Simulation summary

r²SCAN gives As replacing Mn in L21 SnCo2Mn (1/8 substitution) a density of states within about 0.4 eV of the Fermi level of 0.459 states/eV per atom, a spin polarisation near the Fermi level of 3.47 %, a net spin moment of the cell of 39.43 μB and a largest spin moment on one atom of 3.554 μB. SCAN gives GaCd3In4Zr8 in I4/mmm a density of states within about 0.4 eV of the Fermi level of 0.683 states/eV per atom. TM predicts that PdNiSi2O8 in Imm2 (remark: doubtful: the average over energy may be far from the value at the Fermi level itself, and can even change the other way) has a density of states within about 0.4 eV of the Fermi level of 0.222 states/eV per atom. HSE gives Ba replacing La in In8AuLa2 in P4/mmm (1/8 substitution) a density of states within about 0.4 eV of the Fermi level of 0.369 states/eV per atom. GGA-PBEsol gives a neutral Au-site vacancy (next to 10 Au and 2 Pt) in Au7Pt in Fm-3m (32-site supercell) a density of states within about 0.4 eV of the Fermi level of 0.304 states/eV per atom. HISS predicts that InPd4BiSb2 in Cm (Cm order) has a density of states within about 0.4 eV of the Fermi level of 0.326 states/eV per atom. HISS predicts that Bi2SnHg in Fm-3m has a density of states within about 0.4 eV of the Fermi level of 0.489 states/eV per atom. LDA predicts that Si3C2Ge in Cm (-0.75% (001) biaxial strain) has a density of states within about 0.4 eV of the Fermi level of 0.137 states/eV per atom, an energy relative to the unstrained cell of 1.329 meV/atom and a mean in-plane stress, positive in tension of -2.217 GPa. r²SCAN gives Li replacing Au (9-fold site) in Au3BaSi in I4mm (1/15 substitution) a density of states within about 0.4 eV of the Fermi level of 0.369 states/eV per atom. r²SCAN predicts that AlGa3NSb3 in Pm has a density of states within about 0.4 eV of the Fermi level of 0.140 states/eV per atom and a highest zone-centre vibration of the computed cell of 517.9 cm⁻¹. r²SCAN predicts that Ta replacing Ge (7-fold site) in Pt3Ge2 in Cmcm (1/12 substitution) has a density of states within about 0.4 eV of the Fermi level of 0.357 states/eV per atom. HSE predicts that Ba3Mg6Pt3Ag2Au in Fmm2 (remark: doubtful: the average over energy may be far from the value at the Fermi level itself, and can even change the other way) has a density of states within about 0.4 eV of the Fermi level of 0.374 states/eV per atom. r²SCAN gives O substituting for B in YIr4B4 in P42/n (1 in 16) a density of states within about 0.4 eV of the Fermi level of 0.325 states/eV per atom. LDA gives MnB2 in P6/mmm (-1.2% uniaxial strain along [0001]) a density of states within about 0.4 eV of the Fermi level of 0.332 states/eV per atom, a largest spin moment on one atom of 1.891 μB, a magnetocrystalline anisotropy (positive for an easy axis) of -0.034 meV/atom, a magnetocrystalline anisotropy per volume (positive for an easy axis) of -0.768 MJ/m³, an orbital moment of the most magnetic element of 0.007 μB and an energy relative to the unstrained cell of 0.910 meV/atom. Experimentally, unstrained MnB2 (P6/mmm) has an ordered moment of 2.6 μB (powder, for Mn, neutron diffraction). vdW-DF-cx predicts that RuIrCuAl in P4mm has a density of states within about 0.4 eV of the Fermi level of 0.767 states/eV per atom. GGA-PBEsol gives Ca2CuGe2 in C2/m a density of states within about 0.4 eV of the Fermi level of 0.345 states/eV per atom. HSE gives V2NbMoTe8 in Pmm2 a density of states within about 0.4 eV of the Fermi level of 0.208 states/eV per atom, a spin polarisation near the Fermi level of 12.59 % and a largest spin moment on one atom of 1.658 μB. HISS predicts that a neutral Mo-site vacancy in CuMoTiHf in P4mm (32-site supercell) has a density of states within about 0.4 eV of the Fermi level of 0.688 states/eV per atom. SG4 gives RbFrSe2S2 in C2/m a density of states within about 0.4 eV of the Fermi level of 0.461 states/eV per atom. HSE gives MoPAs in C2/m a density of states within about 0.4 eV of the Fermi level of 0.180 states/eV per atom. GGA-PBEsol predicts that a neutral In-site vacancy (site 3 of 4) in GaIn9Mg2 in P4/mmm (24-site supercell) has a density of states within about 0.4 eV of the Fermi level of 0.435 states/eV per atom. vdW-DF-cx gives Sc3RuAl2 in P4/mmm a density of states within about 0.4 eV of the Fermi level of 0.403 states/eV per atom. r²SCAN gives BaFePtP2 in F222 (-3% uniaxial strain along [110]) a density of states within about 0.4 eV of the Fermi level of 0.595 states/eV per atom and a largest spin moment on one atom of 2.333 μB. GGA-PBEsol predicts that Ag replacing Ir in NiIrNb6 in Pm-3 (1/4 substitution) has a density of states within about 0.4 eV of the Fermi level of 0.978 states/eV per atom.